Calculated properties

crystal, space group, method, isochoric heat capacity CV at T = 50 K [J/(mol K)], isochoric heat capacity CV at T = 100 K [J/(mol K)], isochoric heat capacity CV at T = 200 K [J/(mol K)], isochoric heat capacity CV at T = 298 K [J/(mol K)], isochoric heat capacity CV at T = 600 K [J/(mol K)], isochoric heat capacity CV at T = 1000 K [J/(mol K)], expt.
Zr2Pt2AlBi, "I-42d, No. 122", r²SCAN, 46.2, 97.2, 132.0, 141.0, 147.6, 148.8, -
CaAg2Se2, P-3m1, r²SCAN, 61.5, 99.0, 117.0, 121.0, 124.0, 124.5, -
Cu2Ge(PO4)2(OH)2·4H2O, "P21/c, No. 14", r²SCAN, 58, 160, 307, 400, 539, 609, -
Pr2ZrS5, "Pnma, No. 62", r²SCAN, 44.0, 108.8, 165.6, 183.2, 195.2, 197.6, -
ScInTe3, Cmc21, r2SCAN+rVV10, 59.5, 96.5, 116.0, 120.5, 123.5, 124.5, -
La3BeInS7, "P63, No. 173", r²SCAN, 77, 167, 246, 272, 292, 296, -
BaGa4, "I4/mmm, No. 139", r²SCAN, 53.5, 96.0, 116.0, 121.0, 123.5, 124.5, -
SrTm2O4, "Pnma, No. 62", r²SCAN, 28.0, 69.3, 121.8, 145.6, 165.9, 171.5, -
MgCl2·H2O, "Pnma, No. 62", r2SCAN+rVV10, 23.4, 57.6, 93.0, 107.4, 122.4, 130.8, heat capacity = 27.55 cal/(mol K) for MgCl2(H2O)1 (298 K)
Ca4ZnO5, I4, r²SCAN, 27, 89, 175, 210, 238, 245, -
Ca2AlF8, "C2/m, No. 12", r²SCAN, 35, 104, 192, 229, 262, 270, -
fcc Al, -, r²SCAN, 2.7, 11.2, 19.8, 22.4, 24.3, 24.7, "heat capacity = 24.4 J/(mol K) (298.15 K, evaluated compilation)"